Q: What does r²SCAN give for intermetallic Sc$_5$MgRh$_4$ in P4/mmm, tetragonal?
A: The ε$_2$ at 0.5 eV excluding the intraband (Drude) term is 102, the ε$_2$ at 0.75 eV excluding the intraband (Drude) term is 58, the ε$_2$ at 1 eV excluding the intraband (Drude) term is 31, the ε$_2$ at 1.25 eV excluding the intraband (Drude) term is 23, the ε$_2$ at 1.5 eV excluding the intraband (Drude) term is 17 and the ε$_2$ at 2 eV excluding the intraband (Drude) term is 11.

Q: What does r²SCAN+rVV10 give for La8Bi4SbTe3 in R-3m?
A: The electronic DOS at the Fermi energy is 0.43 per eV per atom.

Q: What does r²SCAN give for Cu$_2$La$_2$O$_2$STe in P4mm, tetragonal?
A: The G is 34.4 GPa, the Young's modulus is 90.3 GPa, the lateral contraction ratio ν is 0.31, the density is 6.62 g/cm³, the bulk modulus is 79.0 GPa and the A$_U$ is 0.72.

Q: What does r²SCAN give for orthorhombic N$_4$Zr$_3$?
A: The G is 96.6 GPa, the Young's modulus is 251 GPa, the lateral contraction ratio ν is 0.30, the density is 6.30 g/cm³, the bulk modulus is 196 GPa and the A$_U$ is 1.0.
Experimentally, N4Zr3 (I-43d) has a bulk modulus of 213 GPa (equation of state). Experimentally, N4Zr3 (Pnma) has a Young's modulus of 171.5 GPa (film, mean of five paired hardness and modulus readings). Experimentally, N4Zr3 (cubic (c-N4Zr3), I-43d) has a density of 7.15 g/cm³.